HfSnO₄ (hafnium tin oxide) (No. 13) / hybrid DFT (HSE06) / computed band gap: 5.20 eV
Cu2InGaS4 (I-42m) / r2SCAN+rVV10 / computed band gap: 0.61 eV
Ti-Fe-Co-Ni compound TiFe₂CoNi (No. 99) / DFT (r2SCAN) / computed band gap: 0.00 eV
Na₆MnSe₄ (sodium manganese selenide) (No. 186) / hybrid DFT (HSE06) / computed band gap: 2.62 eV
C16H15BrCl3NO2 (P-1) / hybrid DFT (HSE06) / computed band gap: 2.86 eV
Pu₄C₂Cl₅ (No. 71) / hybrid DFT (HSE06) / computed band gap: 0.00 eV
wurtzite SiC, -4.5% uniaxial strain along [0001], other dimensions held / hybrid DFT (HSE06) / computed band gap: 3.22 eV [measured: unstrained SiC (2H, P63mc): band gap 3.2 eV]
Ba3Ir2NbO9 (P63/mmc) / hybrid DFT (HSE06) / computed band gap: 1.08 eV
AgAuS₂ (silver gold sulfide) (No. 12), (010) surface plane, 5.4 Å film / HISS / computed band gap: 0.00 eV
Ba₃Ta₄O₁₂ (barium tantalum oxide) (No. 229) / DFT (r2SCAN) / computed band gap: 0.00 eV
Mg4Sn3GeN8 (P1) / hybrid DFT (HSE06) / computed band gap: 2.68 eV
ordered Mg₀.₂Zn₀.₈S₀.₄Se₀.₆ (No. 160) / hybrid DFT (HSE06) / computed band gap: 2.62 eV
spinel Sc₂MgSe₄ (No. 227) / G0W0 with spin-orbit coupling / computed band gap: 2.64 eV [measured: band gap 2.3 eV (powder, optical absorption)]
GeSi₄Se₄S₂ (No. 119) / TASK / computed band gap: 2.34 eV
HfTiWAl2Ga (P2/m), 2 + 2 superlattice / DFT-PBEsol / computed band gap: 0.00 eV
Rb₅AuCl₄ (rubidium gold chloride) (No. 139) / r2SCAN+rVV10 / computed band gap: 3.10 eV
C₁₃H₉N₅O₂ (No. 2) / r2SCAN+rVV10 / computed band gap: 2.20 eV
NaU(SO4)2·H2O (P3221) / hybrid DFT (HSE06) / computed band gap: 3.40 eV
Sr2AuSb (Fm-3m) / hybrid DFT (HSE06) / computed band gap: 0.88 eV
Fe-Pt-Pd-Ni compound Fe₄PtPdNi₂ (No. 65), at 10 GPa / hybrid DFT (HSE06) / computed band gap: 0.00 eV
Li₄NdHo₃Se₈ (lithium neodymium holmium selenide) (No. 166) / hybrid DFT (HSE06) (remark: 4f levels left out) / computed band gap: 2.30 eV
CV2 (P-3m1), +3% uniaxial strain along [0001] / hybrid DFT (HSE06) / computed band gap: 0.00 eV [measured: unstrained VC0.5 (alloy, orthorhombic, Pbcn): band gap 0 eV (a metal, no gap)]
Ag₂GeS₃ (No. 9), (010) surface plane, 12.1 Å film / HSEsol / computed band gap: 1.99 eV [measured: bulk Ag2GeS3 (Cmc21): band gap 2.04 eV (powder, UV-vis diffuse reflectance)]
BaCu₄As₂ (barium copper arsenide) (No. 65) / hybrid DFT (HSE06) / computed band gap: 0.00 eV
Al3O3(BO3) (Pm) / hybrid DFT (HSE06) / computed band gap: 6.24 eV
Li2O (Fm-3m) / hybrid DFT (HSE06) / computed band gap: 6.64 eV [measured: band gap 8.0 eV (single crystal)]
NaKS (sodium potassium sulfide) (No. 129) / hybrid DFT (HSE06) / computed band gap: 2.71 eV
Ca₄Cu₅P₆ (calcium copper phosphide) (No. 63) / hybrid DFT (HSE06) / computed band gap: 0.00 eV
Pt-Cu-Al compound PtCuAl₂ (No. 187) / r2SCAN+rVV10 / computed band gap: 0.00 eV
Tl₂BiInBr₆ (thallium bismuth indium bromide) (No. 146) / hybrid DFT (HSE06) / computed band gap: 2.53 eV
SrPd2GeAs (I4mm) / DFT (r2SCAN) / computed band gap: 0.00 eV
K₂CeSnSe₄ (potassium cerium tin selenide) (No. 10) / hybrid DFT (HSE06) (remark: HSE06 closes the semilocal gap, though in our runs on magnetic salts it nearly always widened so narrow a gap, so its electrons may have settled in another state) / computed band gap: 0.00 eV